First-principles data

## SrCrF$_4$ in I4/mcm
r2SCAN+rVV10 results
energy of formation: -3.52 eV/atom

## K$_5$Na in P6$_3$/mmc
r2SCAN results
density: 0.84 g/cm³
energy above competing phases: 34 meV/atom
cohesive energy: 0.85 eV/atom
states at Fermi level: 0.79 per eV per atom

## AgPbF$_4$ in I4/mcm
r2SCAN results
net moment: 0.00 μB/atom

## InB$_2$N$_2$P in P3m1
PBE results
volume: 11.3 Å³/atom

## PbI$_2$ (plumbous iodide) in Cm
PBE results
energy of formation: -0.60 eV/atom
lab value: PbI2 (P-3m1): formation enthalpy = -175.5 kJ/mol (standard enthalpy quoted from a thermochemical table)

## Re2Si in I4/mmm
PET-OMAD-S (machine-learned potential) results
shear modulus (Hill average): 137.0 GPa
Young's modulus (Hill average): 356.7 GPa
elastic constant C11: 451.5 GPa
elastic constant C12: 231.9 GPa
elastic constant C13: 235.2 GPa
elastic constant C33: 401.1 GPa

## Ag$_2$PtBr$_6$ in C2/m
r2SCAN+rVV10 results
net moment: 0.00 μB/atom

## β-gallium monoselenide in P6$_3$/mmc, two-dimensional crystal, 2 monolayers
r2SCAN+D3(BJ) results
cleavage energy: 0.26 J/m2

## PbBrCl$_3$ in C2/m
r2SCAN results
volume: 30.0 Å³/atom

## TiGe in P6$_3$/mmc
SCAN results
calculated band gap: 0.00 eV

## K$_2$HfI$_6$ in Fm-3m
r2SCAN+rVV10 results
net moment: 0.00 μB/atom

## Ni3Ga3Ge4 in Im-3m
r2SCAN results
energy of formation: -0.13 eV/atom